First-principles data

Q: What does phonons at Γ and the response to a field (r²SCAN) give for Cu1 Ga1 S1 Se1 (I2_12_12_1, #24)?
A: The zero-frequency dielectric constant ε(0) given to AMSET is 10.8 and the effective polar phonon energy is 35 meV.

Q: What does r²SCAN+U+rVV10 give for the lead copper bromide Pb5CuBr12 (C2/m, #12)?
A: The local magnetic moment on Cu is 0.50 μ_B.

Q: What does r²SCAN+rVV10 with HSE06 band edges give for a monoclinic NbSb2(20-1)/rhombohedral InGaZnO4(11-20) stack (remark: this method failed a lab check: a barrier's change between two metals on one substrate)?
A: The barrier height ΦBn is 0.26 eV and the barrier height ΦBp is 2.72 eV.

Q: What does r2SCAN give for a (0 0 1)-oriented surface of vanadium copper telluride V4CuTe8 (F-43m, #216) (film thickness 5.4 Å)?
A: The magnetic moment per atom is 0.46 μ_B/atom.

Task: estimate the HSE06+D3 result for IF5 (Cmc21) (remark: doubtful: two programs disagree under rev-vdW-DF2).
Answer: volume per atom 17.0 Å3/atom
As measured, IF5 (C2/c) has a volume of 15.91 Å³/atom (diffraction).

Q: What does r2SCAN give for intermetallic V12ZnSn3 (Pmmm, #47)?
A: The main component Vzz of the EFG tensor at Zn is -1.30 ×10²¹ V/m², the quadrupole asymmetry parameter for zinc is 0.77, the magnitude of the Zn quadrupole coupling constant is 3.83 MHz and the max. NQR freq. (Zn) is 1.05 MHz.

Q: What does PBEsol give for substitutional La on the Ba site in intermetallic BaYIn2 (P4/mmm, #123) (1 in every 8 substituted)?
A: The density of states within about 0.4 eV of the Fermi energy is 0.682 states/eV per atom.

Q: What does r2SCAN give for migration of the H interstitial in bixbyite scandium(III) oxide (-1 charge state) (remark: this method missed its lab check)?
A: The migration energy for three-dimensional diffusion is 1.54 eV.

Q: What does r2SCAN give for the copper indium aluminum selenide Cu2InAlSe4 (I-42m, #121)?
A: The phonon free energy Fph(50 K) is 29 meV per atom, the phonon free energy Fph(100 K) is 24 meV per atom, the phonon free energy Fph(200 K) is 2 meV per atom, the phonon free energy Fph(298 K) is -31 meV per atom, the phonon free energy Fph(600 K) is -174 meV per atom and the phonon free energy Fph(1000 K) is -423 meV per atom.

Task: estimate the r²SCAN+rVV10 result for the titanium aluminum nitride Ti2AlN (R3m, #160).
Answer: ΔHf -1.31 eV/atom

Task: estimate the r²SCAN+rVV10 result for As1 Bi2 La4 Se1 (P2/m, #10).
Answer: imaginary part of the interband dielectric function at 0.5 eV 1.1, imaginary part of the interband dielectric function at 0.75 eV 0.57, imaginary part of the interband dielectric function at 1 eV 1.2, imaginary part of the interband dielectric function at 1.25 eV 3.7, imaginary part of the interband dielectric function at 1.5 eV 6.8 and imaginary part of the interband dielectric function at 2 eV 7.3

Task: estimate the r²SCAN+U result for calcium manganate (CaMnO3) (P6_322, #182).
Answer: K0 116 GPa
Experimentally, CaMnO3 (orthorhombic perovskite, Pnma) has a bulk modulus of 171 GPa (powder, angle-dispersive XRD under pressure).

Task: estimate the r2SCAN result for intermetallic Ta2W4Mo (R-3m, #166) (+1.6% [0001] uniaxial strain).
Answer: lattice parameter a 4.483 Å, c-axis lattice parameter 19.84 Å, mass per unit volume 17.21 g/cc, mean nearest-neighbour distance 2.734 Å, smallest first-neighbour distance of molybdenum 2.751 Å and longest center-to-vertex distance in the Mo coordination polyhedron 2.803 Å

Q: What does r²SCAN+rVV10 give for cubic MgTe2(100)/hexagonal GaN(10-10)?
A: The ideal work of separation (W_sep) is 1.35 J/m2, the minimum distance across the interface d_min is 2.07 Å and the interface dipole is 0.59 eV.

Q: What does r2SCAN give for intermetallic Mg3RhGa2 (Immm, #71)?
A: The Rh-4d N(EF) per eV per Rh atom is 0.75, the Ga-4s N(EF) per eV per Ga atom is 0.071 and the Ga-4p N(EF) per eV per Ga atom is 0.60.

Task: estimate the r²SCAN+rVV10 result for Rb6Ag3O2 (P321).
Answer: magnetic moment per atom 0.00 μ_B/atom